First-principles data

| crystal | symmetry | system | measured | functional | result |
|---|---|---|---|---|---|
| Zn2Y2Cu2As3P | Cm | +2% biaxial strain in the (001) plane | - | DFT (PBEsol) | lowest zone-centre optic mode frequency (negative when imaginary) 60.29 cm-1 |
| CaIn3 | Pm-3m | - | - | PBEsol+D3(BJ) | lowest zone-centre optic mode frequency (negative when imaginary) 85.12 cm-1 |
| MgSc2Pd3 | P4/mmm | at 5 GPa | - | HSE06 hybrid DFT | lowest zone-centre optic mode frequency (negative when imaginary) 88.65 cm-1 |
| Ta2MoAu | Fm-3m | - | - | EAM (force field) | lowest zone-centre optic mode frequency (negative when imaginary) 116.4 cm-1 |
| InGaS2 | I4/mcm | - | - | r2SCAN meta-GGA | lowest zone-centre optic mode frequency (negative when imaginary) 48.70 cm-1 |
| CaF2-type NiSi2 | - | +3% uniaxial strain along [110], other dimensions held | - | HSE06 hybrid DFT | lowest zone-centre optic mode frequency (negative when imaginary) 280.5 cm-1 |
| Mo4Al3 | Fmmm | - | - | DFT (PBEsol) | lowest zone-centre optic mode frequency (negative when imaginary) 36.90 cm-1 |
| SrZrAs2O8 | C2/m | - | - | r2SCAN meta-GGA | lowest zone-centre optic mode frequency (negative when imaginary) -41.16 cm-1; average ε∞ 3.118; orientationally averaged refractive index in the long-wavelength limit 1.766 |
| Ag2HgCl2Br2 | C2 | +1.12% shear strain between [001] and [010] | - | DFT (PBEsol) | lowest zone-centre optic mode frequency (negative when imaginary) 20.44 cm-1 |
| ScTaO4 | C2/c | on the lattice of YTaO4 | - | r2SCAN meta-GGA | lowest zone-centre optic mode frequency (negative when imaginary) 64.34 cm-1; average ε∞ 4.856; orientationally averaged refractive index in the long-wavelength limit 2.204 |
| InAl2As2Sb | Pm | - | - | MACE-MPA-0 (machine-learned potential) | lowest zone-centre optic mode frequency (negative when imaginary) 35.17 cm-1 |
| SrNiSi | P4/nmm | - | - | HSE06 hybrid DFT | lowest zone-centre optic mode frequency (negative when imaginary) 76.70 cm-1 |
| La4Al3GaO12 | P-1 | - | - | HSE06 hybrid DFT | lowest zone-centre optic mode frequency (negative when imaginary) 24.49 cm-1 |
| PdSe2Br6 | P-1 | at 4 GPa | - | rVV10 | lowest zone-centre optic mode frequency (negative when imaginary) 47.43 cm-1 |
| TiVGe | I4/mmm | +1% uniaxial strain along [100] | - | DFT (PBEsol) | lowest zone-centre optic mode frequency (negative when imaginary) 130.6 cm-1 |
| GdTeSe2O | P4/nmm | - | - | PET-OMat-S (machine-learned potential) | lowest zone-centre optic mode frequency (negative when imaginary) 32.80 cm-1 |
| Ga4PAsSb2 | Pmm2 | - | - | r2SCAN meta-GGA | lowest zone-centre optic mode frequency (negative when imaginary) 58.78 cm-1 |
| NiCu2In4 | R-3m | +2% biaxial strain in the (0001) plane | - | DFT (PBEsol) | lowest zone-centre optic mode frequency (negative when imaginary) 69.74 cm-1 |
| MoSi2-type Cr2Al | - | +0.8% biaxial strain in the (110) plane | - | MACE-MPA-0 (machine-learned potential) | lowest zone-centre optic mode frequency (negative when imaginary) 169.3 cm-1 |
| spinel Mg2GeO4 | - | -1% biaxial strain in the (001) plane | unstrained Mg2GeO4 (Fd-3m): refractive index = 1.769 (powder, at 589 nm, grain immersion in white light) | r2SCAN meta-GGA | lowest zone-centre optic mode frequency (negative when imaginary) 212.5 cm-1; average ε∞ 3.159; orientationally averaged refractive index in the long-wavelength limit 1.777; Δn (ne − no) 0.010 |
| CuV2O6 | P-1 | - | - | HSE06 hybrid DFT | lowest zone-centre optic mode frequency (negative when imaginary) 95.62 cm-1 |
| ZnAl2Se4 | I-42m | - | - | PET-MAD-S 1.6+D3(BJ) (machine-learned potential) | lowest zone-centre optic mode frequency (negative when imaginary) 91.47 cm-1 |
| Ge5Si3 | Pm | +3.6% biaxial strain in the (001) plane, other dimensions held | - | DFT (PBEsol) | lowest zone-centre optic mode frequency (negative when imaginary) 64.86 cm-1 |
| Fe3Cu | I4/mmm | - | - | MACE-MPA-0 (machine-learned potential) | lowest zone-centre optic mode frequency (negative when imaginary) 136.7 cm-1 |
| Sn2LaTaO6 | R-3 | - | - | DFT (PBEsol) | lowest zone-centre optic mode frequency (negative when imaginary) 36.59 cm-1 |
| Ag2Zn2TeO6 | C2/m | - | - | MACE-MPA-0+D3(BJ) (machine-learned potential) | lowest zone-centre optic mode frequency (negative when imaginary) 40.81 cm-1 |
| TiPt5P | P4/mmm | +0.75% shear strain between [110] and [001] | - | DFT (PBEsol) | lowest zone-centre optic mode frequency (negative when imaginary) 72.30 cm-1 |
| AgRuAu2 | I-4m2 | - | - | r2SCAN meta-GGA | lowest zone-centre optic mode frequency (negative when imaginary) 104.6 cm-1 |
| Ca2AuO2Br | R-3m | -4.5% biaxial strain in the (0001) plane | - | r2SCAN meta-GGA | lowest zone-centre optic mode frequency (negative when imaginary) 73.50 cm-1; average ε∞ 4.239; orientationally averaged refractive index in the long-wavelength limit 2.059; Δn (ne − no) -0.078 |
| La2Ni8AlSi | Immm | - | - | r2SCAN meta-GGA | lowest zone-centre optic mode frequency (negative when imaginary) 75.05 cm-1 |
| Sr2CuZnO4 | P4/mmm | -1% biaxial strain in the (001) plane | - | CHGNet 0.3.0 (machine-learned potential) | lowest zone-centre optic mode frequency (negative when imaginary) 63.52 cm-1 |
| Ca2CuO3 | Immm | -2% uniaxial strain along [100] | - | HSE06 hybrid DFT | lowest zone-centre optic mode frequency (negative when imaginary) 160.9 cm-1 |